Li7BaZn [Pmm2] by r²SCAN -> cell volume per atom 25 Å3/atom
sphalerite zinc telluride, at 1.5 GPa by GW (G₀W₀@PBE) -> calculated direct gap E$_g$,dir 2.430 eV; vs experimental value: ZnTe (zinc blende, F-43m) at ambient pressure: band gap 2.25 eV
orthorhombic Cs$_2$GeI$_2$Cl$_2$ [No. 42] by r²SCAN -> ion-clamped dielectric constant (r²SCAN) 3.63
tetragonal bismuth oxytelluride [No. 139] by HSE -> calculated min. direct gap 1.71 eV
tetragonal ordered Cd$_{0.5}$Zn$_{0.5}$Se [No. 115], at 6 GPa by MS2 -> calculated direct gap E$_g$,dir 1.391 eV; vs experimental value: Cd0.5Zn0.5Se (alloy, F-43m) at ambient pressure: band gap 2.1 eV (experimental value quoted from Adachi's 2009 compilation)
tetragonal molybdenum platinum boride (Mo$_4$PtB$_4$) [No. 115] by GGA-PBE -> D$_{calc}$ 10.40 g/cc, energy above the convex hull of competing phases 42 meV/atom, cohesive energy 6.64 eV atom⁻¹, total density of states (TDOS) at E$_F$ 0.39 per eV per atom
calcite-type scandium orthoborate [No. 167], on the lattice of InBO3 by DFT-LDA (remark: doubtful) -> m$_h$* (harmonic average over directions) 1.673 m0
cubic scandium gold germanide (ScAuGe) [No. 216] by DFT-LDA -> cell volume per atom 19 Å3/atom; vs experimental value: ScAuGe (P63mc): volume 18.34 Å³/atom (diffraction)